Computed values

HSE gives migration of the tin interstitial in GaSb (q=+2) a migration barrier (in all three dimensions) of 1.52 eV. HSE06 with spin–orbit coupling gives electrons in BaPd(IO3)4 [P1] a highest power factor over relaxation time (300 K) of 10 ×10¹⁰ W/(m K² s), a highest power factor over relaxation time (600 K) of 14 ×10¹⁰ W/(m K² s) and a highest power factor over relaxation time (900 K) of 13 ×10¹⁰ W/(m K² s). r²SCAN+rVV10 gives Cmcm LaRh(010) covered by R-3c LaCuO3(10-14) a work of separation of 3.95 J/m², a shortest distance across of 2.10 Å and a contact potential of 3.01 eV. r²SCAN+rVV10 predicts that defect chalcopyrite Ga2HgSe4 [I-4] has a bulk modulus of 41 GPa. Experiment gives it a bulk modulus of 39 GPa (powder, high-pressure XRD to 13.2 GPa in methanol-ethanol). r²SCAN+U+rVV10 predicts that HgFeBrF4 [C2/m] has a sizes of spin moments (with spin-orbit coupling, Fe) of 3.89 μB. rVV10 predicts that a 2D slab of SeTe2 (remark: doubtful) has an ionization potential of 5.88 eV. r²SCAN+rVV10 predicts that triclinic C17H16BrNO3S [P-1] has an electron density of states mass of 12 m_e, an effective density of conduction states at 300 K of 1e+21 per cm³, a distance to the next conduction band of 0.14 eV, a hole mass of 11 m_e, a hole density of states mass of 8.1 m_e and an effective density of valence states at 300 K of 5.8e+20 per cm³. r²SCAN gives monoclinic Mg3N4SnSr [Cm] an electronic permittivity by r2SCAN of 5.62. r²SCAN+rVV10 predicts that rhombohedral NdTe2Tl [R-3m] has a mean Bader basin volume (Tl) of 32.1 Å³, a mean Bader basin volume (Nd) of 21.6 Å³ and a mean Bader basin volume (Te) of 44.8 Å³. derived from HSE06, and from the Bethe-Salpeter equation (on r²SCAN's bands, from G0W0's gap), with any spin-orbit correction gives Y3InO6 [Ia-3] (gap: G0W0) a photon energy of the first bright exciton, with its try's spin-orbit shift of 4.27 eV. GGA-PBEsol gives monoclinic AlCu2GaO4 [P2/c] (m/n superlattice, m = 2, n = 2) a shear modulus (Hill average) of 72.03 GPa, a Young's modulus (Hill average) of 189.9 GPa, a Poisson's ratio (Hill average) of 0.318, a longitudinal speed of sound in a polycrystal of 6.861 km/s, a transverse speed of sound in a polycrystal of 3.542 km/s and an elastic Debye temperature of 540.8 K. PBEsol+SOC gives U2PtC2 [I4/mmm] a density of states within about 0.2 eV of the Fermi level of 2.213 states/eV per atom, a largest spin moment on one atom of 0.842 μB and a largest orbital moment on one atom, in size of 0.773 μB. GGA-PBEsol predicts that a tetragonal HLiPd(110) slab [P4/mmm] (21.4 Å thick film) has a work function of 3.51 eV. r²SCAN+U gives MnSn(PO4)2 [P21/m] a density of 4.07 g/cm³ and an energy above competing phases of 32 meV/atom. r²SCAN gives tetragonal Cs2O8P2Th [I41/amd] an energy above hull of 0.0 meV/atom, a cohesive energy of 5.76 eV/atom, a density of 4.98 g/cm³ and a formation energy with spin-orbit coupling of -2.931 eV/atom. mBJ predicts that BaSr3O4 [Pm-3m] (+1% biaxial strain in the (001) plane) has a calculated smallest direct gap of 4.030 eV.